Formula	Space group	Case	Method	Remark	Result	measured
Li	Fm-3m	-	PBEsol	-	Poisson's ratio (Voigt–Reuss–Hill average) 0.328	Li (Im-3m): Poisson's ratio 0.381 (acoustic pulse-echo)
SnIr	P-62m	-	phonons alone in r²SCAN, at 300 K	-	r2SCAN electron mean free path at room temperature 28.5 nm	-
RbO3Cl	R3m	-	r²SCAN	-	theoretical lowest direct band-gap energy E_dir 5.734 eV	-
IrCu2O3	C2/m	compare: mixture	LDA	-	V0 (LDA) 11.29 Å3/atom; LDA-calculated formation enthalpy ΔHf at 0 K -0.697 eV atom⁻¹; maximum local magnetic moment (LDA) 0.57 μB	-
bcc Fe	Im-3m	(001) surface, 14.2 Å film	PBE	-	net spin moment 2.4 μB per atom	-
Ba2PdO3	Immm	-1.5% biaxial strain in the (001) plane	r²SCAN	-	distance from palladium to the furthest atom in its first coordination sphere 2.067 Å; relative change in the (001) interplanar spacing 0.924 %	-
LaOI	P4/nmm	-	HSE06	-	theoretical smallest direct gap 4.59 eV	band gap 4.82 eV (powder, diffuse reflectance)
β-MoB2	R-3m	-	PBEsol	-	electron-phonon resistivity at 300 K 9 uOhm cm	MoB2 (phase not stated): resistivity 45 μΩ cm (293 K)
L21 InPd2Y	-	-	isotropic Eliashberg theory in PBEsol	-	superconducting Tc within the isotropic approximation to Eliashberg theory 1.0 K	-
L10 GaTi	P4/mmm	-	PBEsol	-	Debye temperature from elastic wave velocities 456.3 K	-
SrMg2As2	P-3m1	-	PBEsol	-	long-wavelength index of refraction (isotropic average) 2.988	-
rock-salt LaP	Fm-3m	at 4 GPa	PBE+rVV10L	doubtful	N(E) within ~0.2 eV of EF 0.116 states/eV per atom	-
CsCoTi2O6	P-31m	-	r²SCAN+rVV10	-	net spin moment 0.0 μB per atom	-
BiAgMg	F-43m	-	isotropic Eliashberg theory in PBEsol	-	superconducting Tc within the isotropic approximation to Eliashberg theory 0.0 K	-
Ti2Nb7V	P4mm	-	PBE	-	density ρ 7.57 g/cm³; cohesive energy (E_coh) 6.45 eV atom⁻¹; total DOS at the Fermi energy 1.68 per eV per atom	-
LaRb3Br6	R3	-	r²SCAN0	-	theoretical VBM–CBM gap 6.8 eV	-
URb2Br6	I4/mmm	-	r²SCAN+rVV10	-	density ρ 4.63 g/cm³; cohesive energy (E_coh) 3.65 eV atom⁻¹	-
orthorhombic Co2Si	-	double counting: fixed, kelvin: 600	PBEsol+DMFT at 600 K with a fixed double counting	-	smaller of the magnetic-ion shares of the valence and conduction band edge states in DMFT, taken as 0 when no gap exists or a wide band sets it 0.0 %	-
AlNaSi2C3	P63/mmc	-	r²SCAN+rVV10 with independent particles and HSE06's gap	-	ion-clamped dielectric constant within the independent-particle approximation (IPA) 6.20; Abbe's number 19.8; spread of the absorption onset energy E_onset between polarisations 0.64 eV; theoretical maximum solar cell efficiency for a film 500 nm thick 0.5 %; linear absorption coefficient at a wavelength of 589 nm 0.00 per μm	-
ordered NaTa0.5Nb0.5O3	R-3	neutral point defect V_Nb, 40-atom cell	PBE	-	mean outward relaxation of the nearest neighbours around the defect 0.024 Å; max. displacement of host atoms 0.413 Å	-
LaLi2As	Cmcm	-	r²SCAN	-	V/N 27 Å3/atom	-
ZnSrF4	Cmc21	-	r²SCAN, with faces that PET-OMat relaxed and DFT didn't	-	E_f of a 5 nm particle (ML-relaxed slabs, no DFT relaxation) -3.351 eV atom⁻¹	-
AuCu2In	P-3m1	-	PET-MAD-S 1.6 (machine-learned potential)	-	softest optical mode frequency at q = 0 (negative if unstable) 66.02 1/cm	-
Cr2Al3Co3O12	P21	-	r²SCAN+U	the magnetic order is undecided	largest atomic magnetic moment 2.52 μB; μ0M 0.00 T; magnetic energy difference ΔE = E_other − EFM (lowest-energy other order) -58 meV per magnetic atom	-
B8P7N	P3m1	-	LDA	doubtful: it includes the strain energy of another functional's geometry	mixing enthalpy with respect to P63mc BN and P63mc BP 171.6 meV per atom	-
WMoC	R3m	-	PW91	-	V/N 13 Å3/atom	-
AlLi3	Cmcm	no spin	PBE	-	density ρ 1.18 g/cm³; cohesive energy (E_coh) 2.19 eV atom⁻¹; total DOS at the Fermi energy 0.26 per eV per atom	-
NaCl-type BaSe	-	+1.5% biaxial strain in the (001) plane, other dimensions held	PBE0@PBE	-	theoretical VBM–CBM gap 3.5 eV	unstrained BaSe (Fm-3m): band gap 3.6 eV
WReNi2Ir2	P21/m	-	r²SCAN	-	V/N 13 Å3/atom	-
Ba(NO2)I	Pnma	-	r²SCAN+rVV10	-	V/N 23 Å3/atom	-
cubic SnCsBr3	-	-	HSE06	-	theoretical VBM–CBM gap 0.7 eV	-
Ga3Si5P2	Pmm2	-	PBEsol, Reuss's bound at 300 K	-	bulk modulus in the Reuss approximation at room temperature calculated with the PBEsol functional 80.9 GPa	-